Computed values

DFT-r2SCAN predicts that a (101̄7)-oriented C1 Hf4 N3 surface (R3̄m, no. 166) has a work function φ of 3.36 eV.
DFT-r2SCAN gives Mg4 Mn1 Pd15 (P4/mmm, no. 123) a volume per atom of 15.1 Å³/atom.
HSEsol predicts that Ga1 Rh1 Ru1 Zr1 (F4̄3m, no. 216) has a computed energy gap of 0.00 eV.
r²SCANh gives Hg2 Mg3 Se5 (C2, no. 5) a computed smallest direct gap of 2.05 eV, a computed band gap with SOC of 1.95 eV, a crystal density of 5.28 g/cc and a signed distance to the hull of all other phases (positive above) of 11 meV/atom.
r²SCAN+rVV10 gives Ca1 Sc2 Te4 (P2/m, no. 10) a computed energy gap of 0.44 eV.
DFT-r2SCAN predicts that Ca4 Ge1 N4 (P2₁/c, no. 14) has an elastic stiffness C44 of 40.9 GPa, an elastic stiffness C55 of 63.4 GPa, an elastic stiffness C66 of 58.7 GPa, an elastic stiffness C15 of 5.4 GPa, an elastic stiffness C25 of 8.4 GPa and an elastic stiffness C35 of 6.1 GPa.
DFT-r2SCAN gives Si1 Zr3 (I4/mmm, no. 139) a ratio of absorption cross-section to particle volume for a small sphere suspended in water at wavelengths of 400 to 700 nm of 14 μm²/μm³ and a ratio of absorption cross-section to particle volume for a small sphere suspended in water at wavelengths of 700 to 1350 nm of 4.6 μm²/μm³.
DFT-r2SCAN predicts that FeZn5 (Cmmm) has an elastic stiffness C44 of 77.3 GPa, an elastic stiffness C55 of 68.4 GPa and an elastic stiffness C66 of 74.8 GPa.
DFT-PBEsol gives Ba2SbBr (R-3m) a lowest optical-branch frequency at the BZ center (negative for an imaginary mode) of 63.31 cm⁻¹.
r²SCAN+U gives the (100) surface of Cr2TeO6 (P42/mnm) (ending in 3 O over Cr2Te) a position of filled surface states above the valence band edge of 0.68 eV and a tensile surface stress τ averaged over in-plane directions of 1.2 N/m.
DFT-r2SCAN predicts that RbCeON (R3m) has a heat of formation of -1.89 eV/atom.
r²SCAN+rVV10 predicts that (HfO₂)₀.₈₈₃(Ta₂O₅)₀.₁₁₇ glass (remark: a learned potential made the glass; this method failed its lab check; its conductivities tend to be low) has an AF thermal conductivity at 300 K of 0.787 W/(m K) and a thermal diffusivity at 300 K of 0.321 mm²/s.
r²SCAN+rVV10 gives Cd3 Cl2 O2 (P2₁/c, no. 14) a net magnetization of 0.00 Bohr magnetons per atom.
DFT-HSE06 gives K1 Na2 O5 Os1 (Immm, no. 71) a largest sphere-integrated Os moment magnitude of 0.32 μ_B and a largest sphere-integrated O moment magnitude of 0.13 μ_B.
DFT-r2SCAN predicts that In1 Mo4 Se8 (F4̄3m, no. 216) has a magnetization of 0.042 T.
r²SCAN shifted to the HSE06 gap gives O1 Si2 Sr6 (P2₁/c, no. 14) a computed onset–gap separation (E_onset − E_gap) of 0.23 eV, a direct absorption onset at α = 10 μm⁻¹ of 1.10 eV, an α_direct at λ = 589 nm of 47 per μm and an ideal solar cell efficiency η (thickness L = 0.5 μm, direct absorption) of 15.9 %.
DFT-r2SCAN predicts that Cu2 Ga7 Sc3 (R3̄m, no. 166) has an average Bader charge of Sc of 1.42 e, an average Bader charge of Cu of -0.46 e and an average Bader charge of Ga of -0.48 e.
DFT-r2SCAN gives O4 Ti1 Zr1 (P2/c, no. 13) a mass-specific isochoric heat capacity at 298 K of 0.541 J/(g K).
DFT-r2SCAN predicts that Ba1 N1 Nb1 O2 (P4mm, no. 99) (T = 600 K) has a phonon frequency below which 50% of the heat is carried for a grain size of 100 nm of 123 cm⁻¹ and a phonon frequency below which 90% of the heat is carried for a grain size of 100 nm of 540 cm⁻¹.
HSE06+SOC gives n-type conduction in Ba3 Cu2 O5 S2 Sc2 (I4/mmm, no. 139) a maximum power factor divided by relaxation time at 300 K of 4.4 ×10¹⁰ W/(m K² s), a maximum power factor divided by relaxation time at 600 K of 17 ×10¹⁰ W/(m K² s) and a maximum power factor divided by relaxation time at 900 K of 29 ×10¹⁰ W/(m K² s).
In the lab, F6 P1 Tl1 (Pa-3) shows a volume of 15.64 Å³/atom (diffraction). DFT (LDA) gives F6 P1 Tl1 (R3̄m, no. 166) a volume per atom of 13.3 Å³/atom.
DFT-r2SCAN predicts that Ca2 Mn1 P3 Pd7 (I4̄m2, no. 119) has an elastic shear modulus of 44.8 GPa, a modulus of elasticity in tension of 120 GPa, a ν of 0.34, a crystal density of 7.39 g/cc, a bulk modulus B of 128 GPa and a universal anisotropy index A^U of 0.06.
DFT-r2SCAN gives Ag1 Mg1 O8 S2 (P2₁/c, no. 14) an elastic stiffness C44 of 44.9 GPa, an elastic stiffness C55 of 44.0 GPa, an elastic stiffness C66 of 35.7 GPa, an elastic stiffness C15 of -20.7 GPa, an elastic stiffness C25 of -4.2 GPa and an elastic stiffness C35 of -12.4 GPa.
SOGGA11-X predicts that Mg1 S6 V2 (C2/m, no. 12) (-3% isotropic strain within the (001) plane) has a computed E_g (direct) of 3.297 eV.